Computed values

ZnPb$_{2}$STe$_{2}$ (P$\bar{3}$m1)
functional: DFT-PBEsol
lowest optical phonon frequency at Γ (imaginary shown as negative): 29.07 1/cm

HfPbO$_{2}$S (P4/mmm), external pressure of 9 GPa
functional: PET-OMat-S (machine-learned potential)
lowest optical phonon frequency at Γ (imaginary shown as negative): -182.0 1/cm

AlSc$_{2}$N$_{3}$ (P$\bar{3}$m1)
functional: DFT-PBEsol
lowest optical phonon frequency at Γ (imaginary shown as negative): 185.7 1/cm
average lattice thermal conductivity at room temperature: 23.07 W m-1 K-1
lattice contribution to the thermal conductivity normal to the c axis at room temperature: 23.39 W m-1 K-1
lattice thermal conductivity (κ$_{xx}$ + κ$_{yy}$ + κ$_{zz}$)/3 at room temperature with one isotope per element: 23.07 W m-1 K-1

InPd (P-6m2), on the lattice of LiPd
functional: DFT-r2SCAN
lowest optical phonon frequency at Γ (imaginary shown as negative): 152.8 1/cm
ρ$_{ph}$(300 K) in the ab plane: 3.913 μΩ cm
phonon-limited resistivity along the c axis at room temperature: 1.745 μΩ cm
e-ph coupling constant: 0.143
electron mean free path λ (300 K): 40.94 nm

ZrN (P63/mmc), +1% uniaxial strain along [0001]
functional: DFT-r2SCAN
lowest optical phonon frequency at Γ (imaginary shown as negative): 125.2 1/cm

SnSiO4 (P21)
functional: rigid-ion Morse (force field)
remark: doubtful: it relaxed to a cell whose proportions differ from the given one's by over 8%
lowest optical phonon frequency at Γ (imaginary shown as negative): 104.3 1/cm

AlB2-type ScB2 (P6/mmm)
functional: DFT (LDA)
lowest optical phonon frequency at Γ (imaginary shown as negative): 435.7 1/cm

rhombohedral lanthanum aluminium oxide, external pressure of 4.5 GPa
functional: DFT-PBEsol
lowest optical phonon frequency at Γ (imaginary shown as negative): 28.75 1/cm
average lattice thermal conductivity at room temperature: 9.103 W m-1 K-1
lattice contribution to the thermal conductivity normal to the c axis at room temperature: 8.405 W m-1 K-1
κ$_{L}$ along the c axis at room temperature: 10.50 W m-1 K-1
lattice thermal conductivity (κ$_{xx}$ + κ$_{yy}$ + κ$_{zz}$)/3 at room temperature with one isotope per element: 9.112 W m-1 K-1
experimental value: LaAlO3 (R-3c) at ambient pressure: thermal conductivity = 0.32 W/(cm K) (single crystal, substrate at superconducting YBCO bolometer operating temperature), thermal conductivity = 11.5 W/(m K) (295 K, dc heated bar), thermal conductivity = 9 W/(m K) (295 K)

AuHf$_{2}$ (I4/mmm)
functional: PET-OMAD-S (machine-learned potential)
lowest optical phonon frequency at Γ (imaginary shown as negative): 83.53 1/cm

A15 IrNb$_{3}$
functional: DFT-r2SCAN
lowest optical phonon frequency at Γ (imaginary shown as negative): 112.2 1/cm
e-ph coupling constant: 0.479
electron mean free path λ (300 K): 5.423 nm

tetragonal rutile tin(IV) oxide, external pressure of 4 GPa
functional: DFT-PBEsol
lowest optical phonon frequency at Γ (imaginary shown as negative): 84.07 1/cm
average lattice thermal conductivity at room temperature: 39.03 W m-1 K-1
lattice contribution to the thermal conductivity normal to the c axis at room temperature: 33.06 W m-1 K-1
κ$_{L}$ along the c axis at room temperature: 50.98 W m-1 K-1
lattice thermal conductivity (κ$_{xx}$ + κ$_{yy}$ + κ$_{zz}$)/3 at room temperature with one isotope per element: 41.09 W m-1 K-1
experimental value: SnO2 (P42/mnm) at ambient pressure: thermal conductivity = 30.3 W/(m K) (ceramic, 311 K, 98% SnO2, bulk density 6.62 g/cm3), thermal conductivity = 98 W/(m K) (along c, 300 K); SnO2 (rutile, P42/mnm) at ambient pressure: thermal conductivity = 55 W/(m K) (in the basal plane)

anatase titanium(IV) oxide, biaxially strained by -1% in the (001) plane
functional: DFT-PBEsol
lowest optical phonon frequency at Γ (imaginary shown as negative): 154.7 1/cm
average lattice thermal conductivity at room temperature: 9.363 W m-1 K-1
lattice contribution to the thermal conductivity normal to the c axis at room temperature: 11.22 W m-1 K-1
κ$_{L}$ along the c axis at room temperature: 5.653 W m-1 K-1
lattice thermal conductivity (κ$_{xx}$ + κ$_{yy}$ + κ$_{zz}$)/3 at room temperature with one isotope per element: 9.394 W m-1 K-1
experimental value: TiO2 (I41/amd): thermal conductivity = 13.9 W/(m K) (film, 345 nm, in the basal plane, 295 K, beam-offset time-domain thermoreflectance), thermal conductivity = 4.3 W/(m K) (film, 345 nm, along c, 295 K, time-domain thermoreflectance); TiO2 (anatase, I41/amd): thermal conductivity = 5.7 W/(m K) (300 nm polycrystalline sputtered film, through-thickness, electrical conductivity below 3 S/m, pulsed light heating thermoreflectance)

Ga3P2As (I-4m2)
functional: DFT-PBEsol
lowest optical phonon frequency at Γ (imaginary shown as negative): 79.17 1/cm
average lattice thermal conductivity at room temperature: 37.17 W m-1 K-1
lattice contribution to the thermal conductivity normal to the c axis at room temperature: 41.18 W m-1 K-1
lattice thermal conductivity (κ$_{xx}$ + κ$_{yy}$ + κ$_{zz}$)/3 at room temperature with one isotope per element: 38.32 W m-1 K-1

W2N (I41/amd)
functional: DFT-PBEsol
lowest optical phonon frequency at Γ (imaginary shown as negative): 107.8 1/cm

marcasite-type RuAs2 (Pnnm), -1.5% biaxial strain in the (100) plane
functional: DFT-PBEsol
lowest optical phonon frequency at Γ (imaginary shown as negative): 128.2 1/cm
average lattice thermal conductivity at room temperature: 38.49 W m-1 K-1
lattice thermal conductivity (κ$_{xx}$ + κ$_{yy}$ + κ$_{zz}$)/3 at room temperature with one isotope per element: 40.76 W m-1 K-1
experimental value: unstrained RuAs2 (Pnnm): thermal conductivity = 16 W/(m K) (polycrystal, 295 K, laser flash)

TiSiC2 (P-4m2)
functional: DFT-PBEsol
lowest optical phonon frequency at Γ (imaginary shown as negative): 255.9 1/cm

low quartz (silicon(IV) oxide), biaxially strained by +1.2% in the (0001) plane
functional: DFT-PBEsol
lowest optical phonon frequency at Γ (imaginary shown as negative): 113.4 1/cm
average lattice thermal conductivity at room temperature: 4.019 W m-1 K-1
lattice contribution to the thermal conductivity normal to the c axis at room temperature: 3.341 W m-1 K-1
κ$_{L}$ along the c axis at room temperature: 5.375 W m-1 K-1
lattice thermal conductivity (κ$_{xx}$ + κ$_{yy}$ + κ$_{zz}$)/3 at room temperature with one isotope per element: 4.027 W m-1 K-1
experimental value: unstrained SiO2 (quartz, P3121): thermal conductivity = 7.8 W/(m K) (laboratory mineral value); unstrained SiO2 (α-quartz, P3121): thermal conductivity = 6.8 W/(m K) (single crystal, in the basal plane, 273 K), thermal conductivity = 12 W/(m K) (along c, 273 K)

Cu$_{2}$AgIr (P4/mmm)
functional: DFT-r2SCAN
lowest optical phonon frequency at Γ (imaginary shown as negative): 29.34 1/cm

TaTiMo (P3m1)
functional: DFT-PBEsol
lowest optical phonon frequency at Γ (imaginary shown as negative): 164.5 1/cm
ρ$_{ph}$(300 K) in the ab plane: 31.61 μΩ cm
phonon-limited resistivity along the c axis at room temperature: 19.79 μΩ cm
e-ph coupling constant: 0.660
electron mean free path λ (300 K): 3.718 nm

molybdenum monophosphide (I4$_{1}$md), lattice fixed to that of TaP
functional: PET-OMAD-S (machine-learned potential)
lowest optical phonon frequency at Γ (imaginary shown as negative): 127.0 1/cm

tetragonal barium dioxide (I4/mmm)
functional: DFT-r2SCAN
lowest optical phonon frequency at Γ (imaginary shown as negative): 169.1 1/cm

Al$_{2}$RhNi (P4/mmm)
functional: MACE-MPA-0 (machine-learned potential)
lowest optical phonon frequency at Γ (imaginary shown as negative): 138.4 1/cm

Sc2Si (P63/mmc), on the lattice of Sc2Al
functional: DFT-r2SCAN
lowest optical phonon frequency at Γ (imaginary shown as negative): 126.9 1/cm

AlCuTi$_{2}$ (I4/mmm)
functional: PET-OMat-S (machine-learned potential)
lowest optical phonon frequency at Γ (imaginary shown as negative): 158.9 1/cm